formula, symmetry, functional, result, measured
Pd5Ag2Sb, I4/mmm, r2SCAN, energy above the hull (EAH) 5 meV/atom; cohesive energy 3.85 eV atom⁻¹; total density of states (TDOS) at EF 0.42 per eV per atom; unrenormalised electronic heat capacity coefficient 8.00 mJ/(mol K²); theoretical density 11.21 g cm⁻³; energy of formation including the spin-orbit interaction -0.245 eV atom⁻¹, -
Rh5Zn4Ga, P4/mmm, r2SCAN, energy above the hull (EAH) 11 meV/atom; cohesive energy 4.12 eV atom⁻¹; total density of states (TDOS) at EF 0.38 per eV per atom; unrenormalised electronic heat capacity coefficient 9.0 mJ/(mol K²); theoretical density 10.54 g cm⁻³, -
Mg2Pd7Sb2, Imm2, r2SCAN, energy above the hull (EAH) 84 meV/atom; cohesive energy 3.89 eV atom⁻¹; total density of states (TDOS) at EF 0.33 per eV per atom; unrenormalised electronic heat capacity coefficient 8.5 mJ/(mol K²); theoretical density 9.34 g cm⁻³; energy of formation including the spin-orbit interaction -0.495 eV atom⁻¹, -
La3GeSe2, Immm, r²SCAN+rVV10, energy above the hull (EAH) 0.0 meV/atom; cohesive energy 5.62 eV atom⁻¹; total density of states (TDOS) at EF 0.33 per eV per atom; unrenormalised electronic heat capacity coefficient 4.68 mJ/(mol K²); theoretical density 6.15 g cm⁻³, -
SrNiCu2Ga4, R-3m, r2SCAN, energy above the hull (EAH) 91 meV/atom; cohesive energy 3.50 eV atom⁻¹; total density of states (TDOS) at EF 0.33 per eV per atom; unrenormalised electronic heat capacity coefficient 6.32 mJ/(mol K²); theoretical density 6.68 g cm⁻³, -
Li4Sr3As4, Immm, r2SCAN, energy above the hull (EAH) 0.0 meV/atom; cohesive energy 3.23 eV atom⁻¹; total density of states (TDOS) at EF 0.017 per eV per atom; unrenormalised electronic heat capacity coefficient 0.4 mJ/(mol K²); theoretical density 4.12 g cm⁻³, -
LaIrCd, Cmcm, r2SCAN, energy above the hull (EAH) 21 meV/atom; cohesive energy 4.63 eV atom⁻¹; total density of states (TDOS) at EF 0.48 per eV per atom; unrenormalised electronic heat capacity coefficient 3.39 mJ/(mol K²); theoretical density 10.19 g cm⁻³; energy of formation including the spin-orbit interaction -0.571 eV atom⁻¹, -
InZrS2, P-3m1, r2SCAN, energy above the hull (EAH) 37 meV/atom; cohesive energy 4.81 eV atom⁻¹; total density of states (TDOS) at EF 0.42 per eV per atom; unrenormalised electronic heat capacity coefficient 3.92 mJ/(mol K²); theoretical density 4.80 g cm⁻³, -
NaAg2, Fd-3m, r2SCAN, energy above the hull (EAH) 0.0 meV/atom; cohesive energy 2.35 eV atom⁻¹; total density of states (TDOS) at EF 0.27 per eV per atom; unrenormalised electronic heat capacity coefficient 1.92 mJ/(mol K²); theoretical density 6.39 g cm⁻³, "Sommerfeld coefficient = 2.7 mJ/(mol K²) (corrected for about 5 wt% of silver impurity, from the low-temperature heat capacity, on a polycrystal)"
Tm-124 (Ba2TmCu4O8), -, r2SCAN, energy above the hull (EAH) 0.0 meV/atom; total density of states (TDOS) at EF 0.15 per eV per atom; unrenormalised electronic heat capacity coefficient 5.2 mJ/(mol K²); theoretical density 6.88 g cm⁻³; net magnetic moment excluding 4f moments 0.00 μB per formula unit, -
AgCuIrO4, Imma, r2SCAN, energy above the hull (EAH) 67 meV/atom; cohesive energy 4.24 eV atom⁻¹; total density of states (TDOS) at EF 0.40 per eV per atom; unrenormalised electronic heat capacity coefficient 6.65 mJ/(mol K²); theoretical density 8.28 g cm⁻³; energy of formation including the spin-orbit interaction -0.649 eV atom⁻¹, -
ZrZnSb2, Amm2, r2SCAN, energy above the hull (EAH) 65 meV/atom; cohesive energy 3.48 eV atom⁻¹; total density of states (TDOS) at EF 0.53 per eV per atom; unrenormalised electronic heat capacity coefficient 5.04 mJ/(mol K²); theoretical density 7.39 g cm⁻³; energy of formation including the spin-orbit interaction -0.422 eV atom⁻¹, -
La2CuIn8, P4/mmm, r2SCAN, energy above the hull (EAH) 17 meV/atom; cohesive energy 3.25 eV atom⁻¹; total density of states (TDOS) at EF 0.41 per eV per atom; unrenormalised electronic heat capacity coefficient 10.6 mJ/(mol K²); theoretical density 7.48 g cm⁻³, -
BaPd2In2, P4/nmm, r2SCAN, energy above the hull (EAH) 18 meV/atom; cohesive energy 3.69 eV atom⁻¹; total density of states (TDOS) at EF 0.54 per eV per atom; unrenormalised electronic heat capacity coefficient 6.30 mJ/(mol K²); theoretical density 7.78 g cm⁻³, -
Zr6RhSn, Pm-3, r2SCAN, energy above the hull (EAH) 76 meV/atom; cohesive energy 5.72 eV atom⁻¹; total density of states (TDOS) at EF 1.20 per eV per atom; unrenormalised electronic heat capacity coefficient 22.56 mJ/(mol K²); theoretical density 7.58 g cm⁻³; energy of formation including the spin-orbit interaction -0.361 eV atom⁻¹, -
Ba2Sr2Pt3, C2/m, r2SCAN, energy above the hull (EAH) 84 meV/atom; cohesive energy 4.27 eV atom⁻¹; total density of states (TDOS) at EF 0.38 per eV per atom; unrenormalised electronic heat capacity coefficient 6.23 mJ/(mol K²); theoretical density 7.76 g cm⁻³; energy of formation including the spin-orbit interaction -0.682 eV atom⁻¹, -
Hf2IrIn, P4/mmm, r2SCAN, energy above the hull (EAH) 99 meV/atom; cohesive energy 6.15 eV atom⁻¹; total density of states (TDOS) at EF 0.58 per eV per atom; unrenormalised electronic heat capacity coefficient 5.44 mJ/(mol K²); theoretical density 14.25 g cm⁻³; energy of formation including the spin-orbit interaction -0.595 eV atom⁻¹, -
Cu2MnIn, Fm-3m, r2SCAN, energy above the hull (EAH) 4 meV/atom; cohesive energy 3.41 eV atom⁻¹; total density of states (TDOS) at EF 0.34 per eV per atom; unrenormalised electronic heat capacity coefficient 3.16 mJ/(mol K²); theoretical density 8.39 g cm⁻³, density = 8.24 g/cm³ (Heusler)
LaAu3Ga2, C2/m, r2SCAN, energy above the hull (EAH) 12 meV/atom; cohesive energy 3.96 eV atom⁻¹; total density of states (TDOS) at EF 0.43 per eV per atom; unrenormalised electronic heat capacity coefficient 6.06 mJ/(mol K²); theoretical density 11.77 g cm⁻³; energy of formation including the spin-orbit interaction -0.662 eV atom⁻¹, -
YFeGa5, P4/mmm, r2SCAN, energy above the hull (EAH) 8 meV/atom; cohesive energy 3.66 eV atom⁻¹; total density of states (TDOS) at EF 0.25 per eV per atom; unrenormalised electronic heat capacity coefficient 4.06 mJ/(mol K²); theoretical density 6.71 g cm⁻³, -
NbGaSi, Cmcm, r2SCAN, energy above the hull (EAH) 0.0 meV/atom; cohesive energy 5.13 eV atom⁻¹; total density of states (TDOS) at EF 0.22 per eV per atom; unrenormalised electronic heat capacity coefficient 1.53 mJ/(mol K²); theoretical density 6.85 g cm⁻³, -
SrIr2Zn3, Cmcm, r2SCAN, energy above the hull (EAH) 8 meV/atom; cohesive energy 3.78 eV atom⁻¹; total density of states (TDOS) at EF 0.51 per eV per atom; unrenormalised electronic heat capacity coefficient 7.14 mJ/(mol K²); theoretical density 9.96 g cm⁻³; energy of formation including the spin-orbit interaction -0.373 eV atom⁻¹, -
ZrTaRu2, P4/mmm, r2SCAN, energy above the hull (EAH) 59 meV/atom; cohesive energy 7.08 eV atom⁻¹; total density of states (TDOS) at EF 0.75 per eV per atom; unrenormalised electronic heat capacity coefficient 7.12 mJ/(mol K²); theoretical density 11.98 g cm⁻³; energy of formation including the spin-orbit interaction -0.522 eV atom⁻¹, -
Y6Bi3As2Te, C2/m, r²SCAN+rVV10, energy above the hull (EAH) 35 meV/atom; cohesive energy 4.97 eV atom⁻¹; total density of states (TDOS) at EF 0.20 per eV per atom; unrenormalised electronic heat capacity coefficient 5.6 mJ/(mol K²); theoretical density 7.00 g cm⁻³; energy of formation including the spin-orbit interaction -1.431 eV atom⁻¹, -